DFT results

With PBEsol+DMFT, we obtain for cubic RuPtGa2 (space group Fm-3m) an electronic heat capacity coefficient of 3.768 mJ/(mol K²).

Calculations on orthorhombic SnPtSe4 (space group Imma) with GGA-PBEsol yield a lowest zone-centre optic mode frequency (negative when imaginary) of 54.91 cm-1, a coefficient of linear expansion at 300 K averaged over the three principal axes of 5.904 10⁻⁶/K, a macroscopic Grüneisen parameter at 300 K of 0.404, a Cp (300 K) of 142.86 J/(mol K) and a S(298.15 K) of 218.76 J/(mol K).

Calculations on Lu3TlC (space group Pm-3m) with r²SCAN yield an energy above the convex hull of 0.0 meV per atom, an atomisation energy per atom of 5.18 eV per atom, a density of states at the Fermi level of 0.05 per eV per atom, a bare Sommerfeld coefficient of 0.65 mJ/(mol K²), a theoretical density of 11.49 g/cc and a formation energy with SOC of -0.670 eV per atom.

With r²SCAN, we obtain for triclinic Ba13Bi11O36 (space group P-1) an energy above the convex hull of 2 meV per atom, an atomisation energy per atom of 4.60 eV per atom, a density of states at the Fermi level of 0.13 per eV per atom, a bare Sommerfeld coefficient of 18.6 mJ/(mol K²), a theoretical density of 7.71 g/cc and a formation energy with SOC of -1.944 eV per atom.

Calculations on monoclinic Ca3N2 (space group C2/m) with r²SCAN yield a heat capacity at 50 K and constant volume of 17.0 J/(mol K), a heat capacity at 100 K and constant volume of 50.5 J/(mol K), a heat capacity at 200 K and constant volume of 91.5 J/(mol K), a heat capacity at 298 K and constant volume of 107.0 J/(mol K), a heat capacity at 600 K and constant volume of 120.0 J/(mol K) and a heat capacity at 1000 K and constant volume of 123.0 J/(mol K). In the lab, Ca3N2 (Ia-3) shows a heat capacity of 26.89 cal/(mol K) (293 K).

Calculations on tetragonal Rb2NaMnF6 (space group I4/mmm) with r2SCAN+U yield a S_vib at 50 K of 30 J/(mol K), a S_vib at 100 K of 97 J/(mol K), a S_vib at 200 K of 213 J/(mol K), a S_vib at 298 K of 298 J/(mol K), a S_vib at 600 K of 461 J/(mol K) and a S_vib at 1000 K of 586 J/(mol K).

Calculations on orthorhombic NbW (space group Cmme) with PBEsol+DMFT yield an electronic heat capacity coefficient of 3.056 mJ/(mol K²).

Calculations on tetragonal TaNi2Pd (space group I4/mmm) with r²SCAN yield an energy above the convex hull of 65 meV per atom, an atomisation energy per atom of 5.66 eV per atom, a density of states at the Fermi level of 0.35 per eV per atom, a bare Sommerfeld coefficient of 3.32 mJ/(mol K²), a theoretical density of 12.8 g/cc and a formation energy with SOC of -0.326 eV per atom.

With r²SCAN, we obtain for gamma′-V2O5 (space group Pnma) a S_vib at 50 K of 11.9 J/(mol K), a S_vib at 100 K of 37.1 J/(mol K), a S_vib at 200 K of 90.3 J/(mol K), a S_vib at 298 K of 135.1 J/(mol K), a S_vib at 600 K of 235.2 J/(mol K) and a S_vib at 1000 K of 317.8 J/(mol K). Experiment gives V2O5 (Pmmn) a standard entropy of 31.3 cal/(mol K) (298.15 K).

Calculations on Zr2MoO6 (space group P-1) with r2SCAN+U yield a S_vib at 50 K of 5.4 J/(mol K), a S_vib at 100 K of 27.0 J/(mol K), a S_vib at 200 K of 90.0 J/(mol K), a S_vib at 298 K of 150.3 J/(mol K), a S_vib at 600 K of 283.5 J/(mol K) and a S_vib at 1000 K of 392.4 J/(mol K).

Calculations on tetragonal Ba3SiO5 (space group I4/mcm) with r2SCAN, harmonic, at constant volume yield a C_V(298 K) from r2SCAN harmonic phonons of 180.0 J/(mol K).

With r²SCAN, we obtain for TiFeCo2Ir2Ga2 (space group P-4m2) an energy above the convex hull of 25 meV per atom, an atomisation energy per atom of 5.38 eV per atom, a density of states at the Fermi level of 0.18 per eV per atom, a bare Sommerfeld coefficient of 3.44 mJ/(mol K²), a theoretical density of 11.75 g/cc and a formation energy with SOC of -0.529 eV per atom.

With r2SCAN+rVV10, we obtain for hexagonal BaPtBi (space group P-6m2) an energy above the convex hull of 10 meV per atom, an atomisation energy per atom of 4.50 eV per atom, a density of states at the Fermi level of 0.65 per eV per atom, a bare Sommerfeld coefficient of 4.59 mJ/(mol K²), a theoretical density of 9.75 g/cc and a formation energy with SOC of -0.813 eV per atom.

With r²SCAN, we obtain for orthorhombic YWB4 (space group Pbam) a S_vib at 50 K of 3.0 J/(mol K), a S_vib at 100 K of 16.2 J/(mol K), a S_vib at 200 K of 50.4 J/(mol K), a S_vib at 298 K of 83.4 J/(mol K), a S_vib at 600 K of 165.6 J/(mol K) and a S_vib at 1000 K of 236.4 J/(mol K).

Calculations on trigonal MgCdS2 (space group P3m1) with r²SCAN yield a S_vib at 50 K of 16.4 J/(mol K), a S_vib at 100 K of 42.4 J/(mol K), a S_vib at 200 K of 88.8 J/(mol K), a S_vib at 298 K of 123.2 J/(mol K), a S_vib at 600 K of 189.2 J/(mol K) and a S_vib at 1000 K of 239.2 J/(mol K).

With r²SCAN, we obtain for monoclinic Hf3Pt4Zn2 (space group C2/m) an energy above the convex hull of 87 meV per atom, an atomisation energy per atom of 5.90 eV per atom, a density of states at the Fermi level of 0.50 per eV per atom, a bare Sommerfeld coefficient of 10.71 mJ/(mol K²), a theoretical density of 15.43 g/cc and a formation energy with SOC of -0.913 eV per atom.

With r²SCAN, we obtain for hexagonal SrPd6As4 (space group P-6m2) an energy above the convex hull of 50 meV per atom, an atomisation energy per atom of 3.99 eV per atom, a density of states at the Fermi level of 0.53 per eV per atom, a bare Sommerfeld coefficient of 13.9 mJ/(mol K²) and a theoretical density of 8.96 g/cc.

With r²SCAN, we obtain for monoclinic Mg2HfNbN4 (space group P2/m) an energy above the convex hull of 72 meV per atom, an atomisation energy per atom of 5.84 eV per atom, a density of states at the Fermi level of 0.22 per eV per atom, a bare Sommerfeld coefficient of 4.08 mJ/(mol K²), a theoretical density of 7.23 g/cc and a formation energy with SOC of -1.423 eV per atom.

Calculations on Ni2InSnO6 (space group R3) with r2SCAN+U yield an energy above the convex hull of 54 meV per atom, a density of states at the Fermi level of 0.20 per eV per atom, a bare Sommerfeld coefficient of 4.7 mJ/(mol K²), a theoretical density of 6.80 g/cc and a formation energy with SOC of -1.518 eV per atom.

Calculations on UCr2Al20 (space group Fd-3m) with r²SCAN yield an energy above the convex hull of 0.0 meV per atom, an atomisation energy per atom of 3.81 eV per atom, a density of states at the Fermi level of 0.47 per eV per atom, a bare Sommerfeld coefficient of 25.3 mJ/(mol K²), a theoretical density of 3.99 g/cc and a formation energy with SOC of -0.145 eV per atom.

With PET-OMat corrected by r2SCAN, by thermodynamic integration, we obtain for cubic Ta6Ni16Ge7 (space group Fm-3m) a DFT-corrected MLIP melting temperature of 1393 K, a heat of fusion by a potential corrected by DFT of 583 kJ/mol and a solid-to-liquid volume change predicted by a DFT-corrected ML potential of 5.5 %.

Calculations on tetragonal Hf4AlBi2 (space group I4/mcm) with r²SCAN yield an energy above the convex hull of 12 meV per atom, an atomisation energy per atom of 5.10 eV per atom, a density of states at the Fermi level of 0.65 per eV per atom, a bare Sommerfeld coefficient of 10.71 mJ/(mol K²), a theoretical density of 11.85 g/cc and a formation energy with SOC of -0.283 eV per atom.

With r²SCAN, we obtain for Ca2Pd4GeSi (space group P-3m1) an energy above the convex hull of 94 meV per atom, an atomisation energy per atom of 4.36 eV per atom, a density of states at the Fermi level of 0.50 per eV per atom, a bare Sommerfeld coefficient of 9.36 mJ/(mol K²) and a theoretical density of 6.53 g/cc.

Calculations on tetragonal Ag8Zn (space group I4/mmm) with r²SCAN yield an energy above the convex hull of 8 meV per atom, an atomisation energy per atom of 2.72 eV per atom, a density of states at the Fermi level of 0.27 per eV per atom, a bare Sommerfeld coefficient of 5.85 mJ/(mol K²) and a theoretical density of 10.13 g/cc.

Calculations on monoclinic Ca8Pt2Sn (space group C2/m) with r²SCAN yield an energy above the convex hull of 68 meV per atom, an atomisation energy per atom of 3.46 eV per atom, a density of states at the Fermi level of 0.47 per eV per atom, a bare Sommerfeld coefficient of 12.1 mJ/(mol K²), a theoretical density of 4.11 g/cc and a formation energy with SOC of -0.597 eV per atom.

With r²SCAN, we obtain for tetragonal Mn2As (space group P4/nmm) a heat capacity at 50 K and constant volume of 21.6 J/(mol K), a heat capacity at 100 K and constant volume of 49.2 J/(mol K), a heat capacity at 200 K and constant volume of 66.6 J/(mol K), a heat capacity at 298 K and constant volume of 70.8 J/(mol K), a heat capacity at 600 K and constant volume of 73.8 J/(mol K) and a heat capacity at 1000 K and constant volume of 74.4 J/(mol K).

With r²SCAN, we obtain for tetragonal Mg2ZnMoN4 (space group I-42m) a heat capacity at 50 K and constant volume of 16.0 J/(mol K), a heat capacity at 100 K and constant volume of 52.0 J/(mol K), a heat capacity at 200 K and constant volume of 109.6 J/(mol K), a heat capacity at 298 K and constant volume of 143.2 J/(mol K), a heat capacity at 600 K and constant volume of 181.6 J/(mol K) and a heat capacity at 1000 K and constant volume of 192.8 J/(mol K).

Calculations on InAlP2 (space group I-42d) with r²SCAN yield a heat capacity at 50 K and constant volume of 19.6 J/(mol K), a heat capacity at 100 K and constant volume of 42.8 J/(mol K), a heat capacity at 200 K and constant volume of 73.6 J/(mol K), a heat capacity at 298 K and constant volume of 86.0 J/(mol K), a heat capacity at 600 K and constant volume of 96.0 J/(mol K) and a heat capacity at 1000 K and constant volume of 98.4 J/(mol K).

Calculations on MgB2O4 (space group C2/c) with r2SCAN, harmonic, at constant volume yield a C_V(298 K) from r2SCAN harmonic phonons of 91.7 J/(mol K).

With r²SCAN, we obtain for monoclinic Mn3Bi2Se2 (space group C2/m) an energy above the convex hull of 176 meV per atom, an atomisation energy per atom of 3.13 eV per atom, a density of states at the Fermi level of 0.30 per eV per atom, a bare Sommerfeld coefficient of 4.97 mJ/(mol K²), a theoretical density of 7.49 g/cc and a formation energy with SOC of -0.373 eV per atom.

With PBEsol+DMFT, we obtain for hexagonal MoP ((11-20) plane strained biaxially by +1%) an electronic heat capacity coefficient of 2.030 mJ/(mol K²). As measured, MoP (P-6m2) has a Sommerfeld coefficient of 2.38 mJ/(mol K²) (from the heat capacity, on a single crystal).

With r²SCAN, we obtain for Ca3NiSn3 (space group C2/m) an energy above the convex hull of 0.0 meV per atom, an atomisation energy per atom of 3.60 eV per atom, a density of states at the Fermi level of 0.36 per eV per atom, a bare Sommerfeld coefficient of 5.95 mJ/(mol K²), a theoretical density of 4.85 g/cc and a formation energy with SOC of -0.647 eV per atom.